Crystal  Symmetry  Case  Method  Result  experiment
AlB2-type zirconium diboride (ZrB2)  -  -  LDA  third-law entropy at 298.15 K 34.65 J/(mol K)  standard entropy 35.9 J/(mol K) (298 K)
CaSiB5  P4mm, no. 99  -  a learned potential, harmonic, on a structure that the potential relaxed and DFT didn't  ω_upper/ω_lower of the lowest phonon gap (MLIP, 1 if none) 1.09; zero-point energy from a machine-learned potential 98.1 meV/atom; S_vib (298 K, MLIP) 95.9 J/(mol K)  -
Ti3Zr2Si4  P4_12_12, no. 92  -  PET-MAD corrected by r2SCAN, by thermodynamic integration  melting temperature Tm 2438 K; latent heat of melting from a potential corrected by density functional theory 444.6 kJ/mol; volume change on fusion from a machine-learning potential with DFT corrections 7.6 %  -
GaRhLi2  F-43m, no. 216  -  GGA-PBEsol  frequency of the lowest Γ-point optical mode (negative values denote imaginary frequencies) 184.4 cm⁻¹; directionally averaged linear coefficient of thermal expansion (CTE) at 300 K 14.28 10⁻⁶/K; Gruneisen gamma at 300 K 1.418; molar heat capacity at constant pressure and 300 K 88.24 J/(mol K); third-law entropy at 298.15 K 103.36 J/(mol K)  -
PdMgSc  P-62m, no. 189  -  a learned potential, harmonic, at constant volume, on a structure that the potential relaxed and DFT didn't  harmonic heat capacity at 298 K by a learned potential 70.2 J/(mol K)  -
NbAl4  P4/nmm  -  PET-MAD corrected by r2SCAN, by thermodynamic integration  melting temperature Tm 1793 K; latent heat of melting from a potential corrected by density functional theory 139.5 kJ/mol; volume change on fusion from a machine-learning potential with DFT corrections 9.9 %  -
Pt2PdCl6  C2/m, no. 12  -  r2SCAN+rVV10, harmonic  r2SCAN ratio of the top to the bottom of the first phonon gap (1 if gapless) 1.34; r2SCAN-calculated energy of zero-point motion 36.6 meV/atom; harmonic vibrational entropy at 298 K from r2SCAN 297.9 J/(mol K)  -
Li3CrF6  Pna21  -  harmonic phonons (r2SCAN+U, with PBEsol+U's Born charges)  ratio of upper to lower edge of the lowest phonon band gap (r2SCAN+U, 1 if no gap) 1; zero-point vibrational energy (ZPVE) calculated with r2SCAN+U 60.8 meV/atom; vibrational entropy at 298 K (r2SCAN+U) 194 J/(mol K); phonon heat capacity at 298 K in the harmonic approximation (r2SCAN+U) 200 J/(mol K)  -
Ag3SrRa2Sb3  P6_322, no. 182  element: Sr  PBEsol, harmonic  ratio of upper to lower edge frequency of the lowest phonon band gap (PBEsol, 1 if no gap) 1.16; PBEsol zero-point energy 16.1 meV/atom; PBEsol vibrational entropy S_vib at 298 K 443.7 J/(mol K); constant-volume heat capacity at 298 K (PBEsol, harmonic approximation) 220.5 J/(mol K); average Sr vibrational frequency (PBEsol) 78 cm⁻¹; PBEsol rms displacement of Sr along one axis at 298 K 0.128 angstrom  -
lutetium tantalate (LuTaO4)  Pnna, no. 52  -  r2SCAN, harmonic  r2SCAN ratio of the top to the bottom of the first phonon gap (1 if gapless) 1; r2SCAN-calculated energy of zero-point motion 67.6 meV/atom; harmonic vibrational entropy at 298 K from r2SCAN 121.2 J/(mol K)  -
ZrCO4  I4_1/amd, no. 141  -  LDA  third-law entropy at 298.15 K 68.52 J/(mol K)  -
W2CuLuO8  P-1, no. 2  -  a learned potential, quasi-harmonic to first order, at constant pressure, on a structure that the potential relaxed and DFT didn't  constant-pressure heat capacity at 300 K from a machine-learning potential 224 J/(mol K)  -
aluminum arsenide (AlAs)  -  -  LDA  directionally averaged linear coefficient of thermal expansion (CTE) at 300 K 3.745 10⁻⁶/K; Gruneisen gamma at 300 K 0.522; molar heat capacity at constant pressure and 300 K 44.06 J/(mol K); third-law entropy at 298.15 K 54.80 J/(mol K)  linear thermal expansion coefficient 4.28 10⁻⁶/K (300 K, handbook value), Grüneisen parameter 0.66 (high-temperature value, thermal expansion), heat capacity 45.8 J/(mol K) (cubic, 300 K), standard entropy 60.2 J/(mol K) (cubic, 298 K)
B1 lead telluride (PbTe)  -  -  GGA-PBEsol  directionally averaged linear coefficient of thermal expansion (CTE) at 300 K 18.07 10⁻⁶/K; Gruneisen gamma at 300 K 1.995; molar heat capacity at constant pressure and 300 K 50.96 J/(mol K); third-law entropy at 298.15 K 108.48 J/(mol K)  linear thermal expansion coefficient 19.8 10⁻⁶/K (300 K), Grüneisen parameter 2.03 (rocksalt, temperature-independent value, diffraction), heat capacity 50.5 J/(mol K) (298 K), standard entropy 110 J/(mol K) (298 K)
Pb4B5P5O24  R3  -  a learned potential, harmonic, at constant volume, on a structure that the potential relaxed and DFT didn't  harmonic heat capacity at 298 K by a learned potential 570 J/(mol K)  -
Mg2SrAs2  P-3m1, no. 164  -  GGA-PBEsol  third-law entropy at 298.15 K 163.45 J/(mol K)  -
LiGdO2  Cmc21  -  a learned potential, harmonic, on a structure that the potential relaxed and DFT didn't  ω_upper/ω_lower of the lowest phonon gap (MLIP, 1 if none) 1; zero-point energy from a machine-learned potential 65.9 meV/atom; S_vib (298 K, MLIP) 77.2 J/(mol K)  -
LiTi2Al5  P4/mmm  -  PBEsol, harmonic, at constant volume  constant-volume heat capacity at 298 K (PBEsol, harmonic approximation) 171.2 J/(mol K)  -
Zr2RuSi2  C2/m  -  PBEsol, quasi-harmonic to first order, at constant pressure, with the electrons' part, if any  Cp at 300 K (PBEsol) 113.5 J/(mol K)  -
zinc telluride (ZnTe)  -  -  GGA-PBEsol  directionally averaged linear coefficient of thermal expansion (CTE) at 300 K 7.912 10⁻⁶/K; Gruneisen gamma at 300 K 0.855; molar heat capacity at constant pressure and 300 K 48.32 J/(mol K); third-law entropy at 298.15 K 81.50 J/(mol K)  linear thermal expansion coefficient 8.36 10⁻⁶/K (zinc blende), Grüneisen parameter 0.07 (zincblende, low-temperature limit, from thermal expansion), heat capacity 49.7 J/(mol K) (zincblende, 298 K), standard entropy 79.496 J/(mol K)
RhCaSi2  Cmcm, no. 63  element: Rh  a learned potential, harmonic, on a structure that the potential relaxed and DFT didn't  ω_upper/ω_lower of the lowest phonon gap (MLIP, 1 if none) 1.09; zero-point energy from a machine-learned potential 40.9 meV/atom; S_vib (298 K, MLIP) 112.4 J/(mol K); centroid of the Rh partial VDOS from a machine-learned force field (MLFF) 150 cm⁻¹; 1D u_rms (Rh, 298 K, ML potential) 0.093 angstrom  -
LiPd2H2  I4/mmm  element: H  a learned potential, harmonic, on a structure that the potential relaxed and DFT didn't  ω_upper/ω_lower of the lowest phonon gap (MLIP, 1 if none) 1.32; zero-point energy from a machine-learned potential 73.1 meV/atom; S_vib (298 K, MLIP) 106.5 J/(mol K); centroid of the H partial VDOS from a machine-learned force field (MLFF) 688 cm⁻¹; 1D u_rms (H, 298 K, ML potential) 0.175 angstrom  -
Pa3Co3Sb4  I-43d  element: Sb  r2SCAN, harmonic, at constant volume  Cv (r2SCAN, harmonic, T = 298 K) 239 J/(mol K)  -
FeMn2LiO6  R3, no. 146  -  PBEsol, harmonic  ratio of upper to lower edge frequency of the lowest phonon band gap (PBEsol, 1 if no gap) 1; PBEsol zero-point energy 73.4 meV/atom; PBEsol vibrational entropy S_vib at 298 K 152 J/(mol K)  -
half-Heusler BiNiMg  -  -  GGA-PBEsol  frequency of the lowest Γ-point optical mode (negative values denote imaginary frequencies) 157.2 cm⁻¹; directionally averaged linear coefficient of thermal expansion (CTE) at 300 K 14.93 10⁻⁶/K; Gruneisen gamma at 300 K 1.688; molar heat capacity at constant pressure and 300 K 73.65 J/(mol K); third-law entropy at 298.15 K 108.15 J/(mol K)  -
FeSeS  Pmn2_1, no. 31  -  GGA-PBEsol  directionally averaged linear coefficient of thermal expansion (CTE) at 300 K 7.952 10⁻⁶/K; Gruneisen gamma at 300 K 1.491; molar heat capacity at constant pressure and 300 K 65.01 J/(mol K); third-law entropy at 298.15 K 63.63 J/(mol K)  -
BaPd4Ge12  Im-3  -  PBEsol, quasi-harmonic to first order, at constant pressure, with the electrons' part, if any  Cp at 300 K (PBEsol) 418 J/(mol K)  -
L12 Al3Li  -  -  PBEsol, quasi-harmonic to first order, at constant pressure  Cp at 300 K (PBEsol) 92.4 J/(mol K)  -
GdFeO3-type TiYO3  -  -  r2SCAN+U, harmonic  vibrational entropy at 298 K (r2SCAN+U) 94.5 J/(mol K); lowest phonon frequency at cell-doubling wave vectors (r2SCAN+U, negative if imaginary) 80 cm⁻¹; ratio of upper to lower edge of the lowest phonon band gap (r2SCAN+U, 1 if no gap) 1; r2SCAN+U maximum zone-center phonon frequency without the nonanalytic correction 643 cm⁻¹; imaginary soft-mode frequency from r2SCAN with a Hubbard U correction (most negative value, 0 if none) 0 cm⁻¹; r2SCAN+U frequency of the lowest zone-center optical mode (imaginary reported as negative) 110 cm⁻¹  highest zone-centre phonon 650 cm⁻¹ (single crystal, 80 K, polarized Raman scattering)
SrIr2Ge2  I4/mmm  element: Ge  PBEsol, harmonic  ratio of upper to lower edge frequency of the lowest phonon band gap (PBEsol, 1 if no gap) 1.51; PBEsol zero-point energy 29.3 meV/atom; PBEsol vibrational entropy S_vib at 298 K 175.0 J/(mol K); average Ge vibrational frequency (PBEsol) 205 cm⁻¹; PBEsol average force constant of germanium 194 N/m; PBEsol rms displacement of Ge along one axis at 0 K 0.037 angstrom  -
fcc Ir  Fm-3m  -  GGA-PBEsol  directionally averaged linear coefficient of thermal expansion (CTE) at 300 K 6.068 10⁻⁶/K; Gruneisen gamma at 300 K 2.464; molar heat capacity at constant pressure and 300 K 24.86 J/(mol K); third-law entropy at 298.15 K 35.16 J/(mol K)  linear thermal expansion coefficient 6.5 10⁻⁶/K (273 to 373 K), Grüneisen parameter 1.97, heat capacity 25.1 J/(mol K) (298.15 K, evaluated compilation), standard entropy 36 J/(mol K) (298 K)
BeMgSe2  P3m1, no. 156  -  GGA-PBEsol  third-law entropy at 298.15 K 113.68 J/(mol K)  -